Computed values

With DFT-r2SCAN, we obtain for tetragonal LiNb8O10 in I41/amd a formation enthalpy of -2.3 eV per atom. With RPA@r2SCAN, we obtain for TaNb7Pt4 in I4mm a formation enthalpy of -0.4 eV per atom. Calculations on tetragonal CuTlSe2 in I-42d with rVV10 yield a formation enthalpy of -0.2 eV per atom. As measured, it has a formation enthalpy of -98 kJ/mol (at 298 K, by electromotive force measurements). With r2SCAN+rVV10, we obtain for monoclinic Rb2Mo(O2)4 in P21/c a formation enthalpy of -1.2 eV per atom. Calculations on orthorhombic K2CmCl5 in Pnma with r2SCAN+rVV10 yield a formation enthalpy of -2.5 eV per atom. Calculations on AsTe2 in P21 with r2SCAN+rVV10 yield a formation enthalpy of 0.0 eV per atom. Calculations on tetragonal SrMnZnSb in P4/nmm with DFT-r2SCAN (remark: not the ground state; doubtful: it includes the strain energy of another functional's geometry) yield a formation enthalpy of -0.2 eV per atom. With DFT-r2SCAN, we obtain for rhombohedral Nb2AlC in R-3m a formation enthalpy of -0.5 eV per atom. With DFT-r2SCAN, we obtain for monoclinic LaZrOSe2 in C2/m a formation enthalpy of -2.5 eV per atom. With DFT-r2SCAN, we obtain for orthorhombic K2HgCl4·H2O in Pbam a formation enthalpy of -1.5 eV per atom. With DFT-r2SCAN, we obtain for orthorhombic YSb(BF4)2F6 in C2221 a formation enthalpy of -3.1 eV per atom. With r2SCAN+rVV10, we obtain for monoclinic Rb2TcCl4F2 in C2/m a formation enthalpy of -2.1 eV per atom. With DFT-PBEsol, we obtain for triclinic Mn3Fe6Ni4Pd2 in P-1 (remark: doubtful) a formation enthalpy of 0.0 eV per atom. Calculations on hexagonal LuRe3B2 in P6/mmm with DFT-r2SCAN yield a formation enthalpy of -0.2 eV per atom. Calculations on Ra3ThTe7 in Imm2 with r2SCAN+rVV10 yield a formation enthalpy of -1.5 eV per atom. Calculations on rhombohedral Li6MgAl2 in R-3m with DFT-r2SCAN yield a formation enthalpy of -0.1 eV per atom.